First-principles data

Formula & Symmetry & System & lab value & Theory & Remark & Result \\
\hline
YbPdGe & Imm2 & - & - & DFT (r2SCAN) & - & orbital-resolved DOS at EF for Yb 5d (eV⁻¹ per Yb atom) 0.38; orbital-resolved DOS at EF for Yb 4f (eV⁻¹ per Yb atom) 2.38; orbital-resolved DOS at EF for Pd 4d (eV⁻¹ per Pd atom) 0.25; orbital-resolved DOS at EF for Ge 4s (eV⁻¹ per Ge atom) 0.030; orbital-resolved DOS at EF for Ge 4p (eV⁻¹ per Ge atom) 0.55 \\
AgCd2GaS4 & Pmn21 & -4.5% biaxial strain in the (001) plane & unstrained AgCd2GaS4 (Pmn21): band gap 2.28 eV (single crystal, 297 K, optical absorption edge) & DD-RSH-CAM & - & calculated lowest direct band-gap energy E_dir 2.423 eV \\
NbAs2 (20-1)/InSbS3 (001) Schottky contact & - & - & - & r2SCAN+rVV10 with HSE06 band edges & this method failed a lab check: a barrier's change between two metals on one substrate & electron injection barrier 0.45 eV; hole injection barrier 1.70 eV \\
tetragonal HfTi5Nb2N8 & I4/mmm & Fe substitutional on Ti (Fe_Ti) (site 1 of 2), Fe doping level: 10% & - & AM05 & - & density of states N(E) averaged over approximately EF ± 0.4 eV 0.449 states/eV per atom; DOS spin polarization near EF -4.24 %; net spin magnetisation per cell 3.35 μ_B; maximum site-projected spin moment 2.942 μ_B \\
monoclinic Sr2ZrVO6 & P21/c & - & - & r2SCAN+U & - & energy above the hull (EAH) 21 meV per atom; ρ_calc 5.41 g/cc \\
orthorhombic TaPtTe5 & Cmcm & - & - & r2SCAN+rVV10 & - & layer-to-layer distance in the crystal 6.80 angstrom; shortest interlayer contact distance d_min 4.01 angstrom \\
Y3GaSe6 & Cmc21 & - & - & r2SCAN+rVV10 & - & average partial charge on yttrium by Bader partitioning 1.97 e; average partial charge on gallium by Bader partitioning 1.08 e; average partial charge on selenium by Bader partitioning -1.17 e \\
tetragonal BaCuIn3 & I4mm & - & - & DFT (r2SCAN) & - & plasma energy ħω_p along a 5.6 eV; ħω_p,c 4.8 eV \\
monoclinic K2Cu2NpS4 & C2/m & - & - & DFT (r2SCAN) & - & energy above the hull (EAH) 0.0 meV per atom; cohesive energy (E_coh) 4.19 eV/atom; ρ_calc 4.73 g/cc; formation energy with SOC -1.334 eV/atom \\
cubic ZrPdCuAl & F-43m & - & - & DFT (r2SCAN) & - & nearest-neighbour bond length d(Pd–Al) 2.74 angstrom; nearest-neighbour bond length d(Zr–Cu) 2.74 angstrom; nearest-neighbour bond length d(Zr–Pd) 2.74 angstrom \\
Hf2ZrRh & P4/mmm & - & - & DFT (r2SCAN) & - & B0 132 GPa \\
CaIr4Zn8 & I4/mmm & - & - & DFT (r2SCAN) & - & reflectivity at 450 nm 36 %; reflectivity at 550 nm 43 %; reflectivity at 633 nm 53 %; reflectivity at 650 nm 55 % \\
hexagonal WMo3Se2S6 & P-6m2 & S vacancy defect (Vac_S), at (x, y, z) = (0, 0, 0.31), Wyckoff 2g & - & r2SCAN+rVV10 with HSE06 band edges & - & E_ZPL (hole capture, initial charge -1) 0.85 eV; relaxation energy for hole capture in charge state -1 0.06 eV; luminescence peak if a centre of charge -1 captures a hole radiatively 0.78 eV; spectral width of the emission at T = 300 K (h⁺ capture, initial q = -1) 0.14 eV \\
monoclinic Na3NdSm2S6 & C2/m & - & - & DFT (r2SCAN) & 4f levels left out & calculated energy gap 2.6 eV \\
tetragonal Ca2NiPt3As4 & P-4m2 & - & - & hybrid DFT (HSE06) & - & calculated energy gap 0.0 eV \\
Li2Pb3US6 & C2/m & - & - & DFT (r2SCAN) & - & net magnetic moment μ 0.0 Bohr magnetons per atom \\